Calculated properties

Within PBEsol, AlMg$_{6}$Ge (space group #123) is found to have a computed band gap of 0.00 eV. GaRh$_{5}$Mg$_{2}$Si$_{2}$ (space group #127) was studied in r²SCAN, where its elastic constant (C11) equals 243 GPa, its elastic constant (C12) equals 113 GPa, its elastic constant (C13) equals 157 GPa, its elastic constant (C33) equals 221 GPa, its elastic constant (C44) equals 79.8 GPa and its elastic constant (C66) equals 87.9 GPa. A neutral In vacancy in InZn$_{2}$AgTe$_{4}$ (space group #121) (In-rich growth conditions) was studied in r2SCAN+rVV10, where its formation energy equals 2.96 eV. Within PET-OMAD-S (machine-learned potential), SrTiO$_{3}$ (STO) (space group #87) (+1% isotropic strain within the (001) plane) is found to have a volume of 14.2 Å³/atom. Experiment gives unstrained SrTiO3 (Pm-3m) a volume of 11.91 Å³/atom (diffraction). Ga$_{2}$Y$_{6}$S$_{3}$ (space group #12) was studied in r²SCAN, where its states at the Fermi level per eV per atom of its element (Y 4d) equals 0.70, its states at the Fermi level per eV per atom of its element (Ga 4s) equals 0.002, its states at the Fermi level per eV per atom of its element (Ga 4p) equals 0.52 and its states at the Fermi level per eV per atom of its element (S 3p) equals 0.048. Within HSE06 with spin–orbit coupling, n-type carriers in ScAs$_{3}$S$_{6}$ (space group #11) is found to have a Seebeck coefficient at 900 K (doping 1e+18 per cm³) of -610 μV/K, a Seebeck coefficient at 900 K (doping 1e+19 per cm³) of -414 μV/K and a Seebeck coefficient at 900 K (doping 1e+20 per cm³) of -219 μV/K. AlTa$_{4}$C$_{3}$ (space group #194) was studied in PBE0, where its elastic constant C33 equals 476 GPa, its elastic constant C44 equals 147 GPa and its elastic constant C66 equals 178 GPa. The (110) surface of MnAl (space group Pm-3m) (18.5 Å film) was studied in PBEsol, where its net magnetic moment equals 1.02 μB/atom. Within HISS, Sn$_{2}$In$_{3}$Mg (space group #65) is found to have a density of states within about 0.2 eV of the Fermi level of 0.384 states/eV per atom. Within r²SCAN, Ga$_{2}$NiCa (space group #63) is found to have a quadrupole coupling size (Ni) of 8.57 MHz, a highest NQR line (Ni) of 4.62 MHz, a field gradient Vzz (Ga) of 7.27 ×10²¹ V/m², a field gradient's asymmetry (Ga) of 0.11, a quadrupole coupling size (Ga) of 30.1 MHz and a highest NQR line (Ga) of 15.1 MHz. Within r2SCAN+SOC, Al$_{3}$AuRu$_{2}$ (110) (space group #123) (film thickness 10.9 Å) is found to have a work function of 4.80 eV. V3Co2Ir (space group C2/m) was studied in vdW-DF3-opt2, where its density of states within about 0.4 eV of the Fermi level equals 1.159 states/eV per atom.